Simulation summary

CuS<sub>3</sub>Ta (space group Pnma, #62) by r2SCAN -> cohesive energy including spin-orbit coupling 4.96 eV atom⁻¹
CsZnCmS<sub>3</sub> (space group Cmcm, #63) by r²SCAN+rVV10 -> calculated band gap E<sub>g</sub> 2.90 eV
AlB2-type B<sub>2</sub>Nb by HSE06 (remark: doubtful: it includes the strain energy of another functional's geometry) -> formation energy per atom -0.81 eV atom⁻¹; vs experiment: formation enthalpy -0.625 eV/atom (298 K, direct synthesis calorimetry)
Ru<sub>3</sub>Sn<sub>7</sub> (space group Im-3m, #229), (111)-oriented surface, Sn termination above Ru<sub>3</sub>Sn<sub>3</sub> by r2SCAN -> work function 4.32 eV
Nb2AuC (space group R-3m), +1.5% biaxial strain in the (10-10) plane by r²SCAN+D3(BJ)-ATM+SOC -> DOS within ~0.2 eV of E<sub>F</sub> 0.499 states/eV per atom, mean Fermi velocity ⟨v<sub>F</sub>⟩ 4.840 10⁵ m/s, elastic strain energy 7.347 meV per atom, mean in-plane stress σ<sub>∥</sub> (positive = tensile) 5.258 GPa
Au<sub>4</sub>LaSn (space group F-43m, #216) by revTPSS -> formation energy per atom -0.48 eV atom⁻¹
LaNiPdSi2 (space group I-4m2), (001) surface, ending in half a plane of La over Si by r2SCAN -> γ<sub>surf</sub> 1.55 J m⁻²
AuPd<sub>2</sub>Sn<sub>4</sub> (space group C2/m, #12) by r2SCAN -> bare intraband plasma frequency ħω_p 6.07 eV, minimum unscreened plasma energy over polarizations 4.68 eV, energy of the lowest plasmon mode 13.53 eV, negative of the ratio of the real to the imaginary part of the permittivity at 633 nm 0.53, opaque-surface solar absorptance α<sub>sol</sub> 29 %, visible light transmittance of a 10 nm film 19 %
Mn<sub>2</sub>N<sub>8</sub>NiSr<sub>8</sub> (space group C2/m, #12) by r2SCAN -> Mn quadrupolar coupling magnitude 12.2 MHz, Mn NQR frequency ν<sub>NQR</sub> (highest line) 3.63 MHz
AsSe<sub>3</sub>Te<sub>4</sub>Y<sub>8</sub> (space group R-3m, #166) by r²SCAN+rVV10 -> DOS at E<sub>F</sub> with SOC 0.36 per eV per atom
MnNiSe<sub>2</sub> (space group P-4m2, #115) by rVV10+SOC (remark: doubtful: the run may have ended in a false, metastable or unconverged electronic or spin state) -> DOS within ~0.2 eV of E<sub>F</sub> 1.163 states/eV per atom, maximum atom-resolved spin moment 2.602 Bohr magnetons, maximum absolute local orbital moment 0.038 Bohr magnetons
AgAuO<sub>2</sub> (space group P2<sub>1</sub>/c, #14), V<sub>Au</sub>, assuming phase equilibrium with the bulk decomposition products by r²SCAN with HSE06 band edges (remark: further charges may be stable) -> defect formation energy of the +1 charge state for E<sub>F</sub> at the valence band edge 3.17 eV, defect formation energy of the 0 charge state for E<sub>F</sub> at the valence band edge 3.56 eV, defect formation energy of the -1 charge state for E<sub>F</sub> at the valence band edge 3.70 eV
CuLa<sub>2</sub>Pt (space group P2<sub>1</sub>/m, #11) by r2SCAN -> principal component of the electric field gradient at the copper site 4.37 ×10²¹ V/m², η of the EFG at Cu 0.08, Cu quadrupolar coupling magnitude 23.2 MHz, Cu NQR frequency ν<sub>NQR</sub> (highest line) 11.6 MHz
RbAg3S2 (space group C2/m), Cl on S's site, site 4i at 0.48 0 0.77 by r²SCAN with HSE06 band edges -> ε(+/0) − E<sub>v</sub> 1.12 eV, E<sub>c</sub> − ε(+/0) 0.02 eV
AsF<sub>6</sub>K (space group R-3m, #166), Si<sub>As</sub> by r²SCAN with HSE06 band edges (remark: further charges may be stable) -> emission linewidth at 300 K for electron capture by the 0 charge state 1.05 eV
stannite CdCu<sub>2</sub>SiTe<sub>4</sub> (space group I-42m, #121) by r²SCAN+rVV10 -> energy separation between the two highest valence bands 0.00 eV
MgSn2O5 (space group Cmcm) by r2SCAN -> high-frequency dielectric constant 3.52, ionic dielectric constant 5.82, refraction index 1.88, optical birefringence 0.034, reflectivity below the band gap 0.093, electronic polarizability 11.3 Å³ per formula unit
U$_{2}$N$_{2}$Se (space group P$\bar{3}$m1, trigonal), (01$\bar{1}$1) facet, terminated by N over U by r2SCAN -> mean of the two principal surface stresses (tension positive) 1.4 N/m
InO<sub>4</sub>V (space group P-1, #2) by r2SCAN -> formation energy per atom -2.23 eV atom⁻¹
MoPtRhW (space group Pmmm, #47) by r2SCAN -> ω<sub>p</sub> 6.22 eV, Fermi velocity v<sub>F</sub> (rms) 5.92 ×10⁵ m/s, ρ·λ 8.48 ×10⁻¹⁶ Ω m², minimum plasma energy ħω_p 5.03 eV, highest plasma frequency ω<sub>p</sub> in any direction 6.74 eV, ρ<sub>0λ</sub> along the best axis 7.24 ×10⁻¹⁶ Ω m²
baddeleyite (O<sub>2</sub>Zr), Al<sub>Zr</sub>–H<sub>i</sub> center by HSE06 -> total spin moment for q = +1 1 Bohr magnetons, total spin moment for q = 0 0 Bohr magnetons, total spin moment for q = -2 0 Bohr magnetons
Zr4In2CO (space group P-3m1) by r2SCAN -> elastic stiffness C11 223 GPa, elastic stiffness C12 71.3 GPa, elastic stiffness C13 94.8 GPa, elastic stiffness C33 214 GPa, elastic stiffness C44 71.9 GPa, elastic stiffness C14 12.0 GPa
MnNi<sub>8</sub>Y<sub>3</sub> (space group R3m, #160) by r2SCAN -> principal component of the electric field gradient at the manganese site -0.90 ×10²¹ V/m², η of the EFG at Mn 0.00, Mn quadrupolar coupling magnitude 7.19 MHz, Mn NQR frequency ν<sub>NQR</sub> (highest line) 2.16 MHz
AsCaNSr<sub>2</sub> (space group Imma, #74) by r²SCAN + SOC (remark: The undoped crystal's own electrons and holes change the coefficient by 10 μV/K or more up to 10¹⁸ per cm³ at 900 K, and the second set's often at heavier doping and lower temperature too. Those values hang on the gap, and on giving electrons and holes the same relaxation time. r2SCAN usually makes a gap too narrow. HSE06 gives these bands a gap of 1.09 eV) -> Seebeck coefficient S<sub>a</sub> of the undoped material at 600 K -142 uV/K, Seebeck coefficient S<sub>a</sub> of the undoped material at 900 K -126 uV/K, thermoelectric power of the undoped crystal parallel to the b axis at 600 K -192 uV/K, thermoelectric power of the undoped crystal parallel to the b axis at 900 K -189 uV/K, c-axis Seebeck coefficient α<sub>c</sub> (undoped, T = 600 K) -314 uV/K, c-axis Seebeck coefficient α<sub>c</sub> (undoped, T = 900 K) -171 uV/K